Crystal	Symmetry	Case	measured	Method	Remark	Volume [Å³ per atom]
GaInAl2Se2S2	No. 8	ordering with Cm symmetry, 0% of pairs unlike	-	PET-OMat-S+D3(BJ) (machine-learned potential)	doubtful: it relaxed to a cell whose proportions differ from the given one's by over 8%	23.6
K4NiO4	C2/m	spins alternating (110) planes	-	DFT-r2SCAN	-	17.5
PbMg4SeTe4	I4/mmm	at 6 GPa	-	LAK	-	25.2
InZnBaKO4	No. 82	-	-	r²SCANh	-	16.5
TiMnTe4	No. 10	-	-	r²SCAN+rVV10	-	27.2
Co3Mn5	No. 123	-	-	DFT-r2SCAN	-	12.2
Pu3YCs2O12	No. 12	-	-	DFT-r2SCAN	-	18.8
Ac2NSBr	C2/m	-	-	r²SCAN+rVV10	-	28.2
CrPdAgO4	No. 74	-	-	r²SCAN+U	-	11.9
ScCrP	P-62m	-	-	DFT-r2SCAN	-	15.1
Al3NAs2	No. 156	-	-	DFT-PBEsol	-	18.3
MoHfSr2O6	No. 225	-	-	DFT-PBEsol	-	13.0
Ni2Si	Pnma	-	volume 10.92 Å³/atom (diffraction)	vdW-DF-cx	-	10.7
GaCuIrNi	No. 216	-	-	DFT-r2SCAN	-	12.5
ThLiNSe	No. 166	-	-	optPBE-vdW	-	19.4
SnGaCa2N	No. 123	-	-	DFT-HSE06	-	20.7